Formula	Space group	System	Method	Result	observed
Nb2W2C3	No. 139	-	r2SCAN meta-GGA	volume 12.0 Å³ per atom	-
AgReO4	No. 62	window: 700 1400	r²SCAN+rVV10	strongest Raman line between 700 and 1400 cm⁻¹ 989 cm⁻¹; scattering efficiency of the strongest Raman line between 700 and 1400 cm⁻¹ 1464.5 10⁻⁹ per cm and steradian; scattering efficiency of all the Raman lines between 700 and 1400 cm⁻¹, longitudinal ones aside 1943.6 10⁻⁹ per cm and steradian; share of the strongest Raman line between 700 and 1400 cm⁻¹ in the spectrum's area 54 %; highest vibration at Γ, without the longitudinal shift 991 cm⁻¹	AgReO4 (I41/a): highest zone-centre phonon = 943 cm⁻¹ (powder, Raman)
fluorite-type SrCl2	-	-	DFT (PBEsol)	shear modulus (Hill average) 14.94 GPa; Young's modulus (Hill average) 39.64 GPa; elastic constant C11 72.86 GPa; elastic constant C12 20.88 GPa; elastic constant C44 10.13 GPa; highest zone-centre vibration of the computed cell 207.6 cm⁻¹	shear modulus = 14.69 GPa (fluorite, 300 K, Hill average from single-crystal constants, resonance), C11 = 70.2 GPa, C12 = 16 GPa (fluorite, single crystal, 300 K, ultrasonic), C44 = 9.72 GPa
BiSiTe3	No. 148	-	HSE06 hybrid DFT	computed least direct gap 1.24 eV	band gap = 0.25 eV (infrared absorption edge)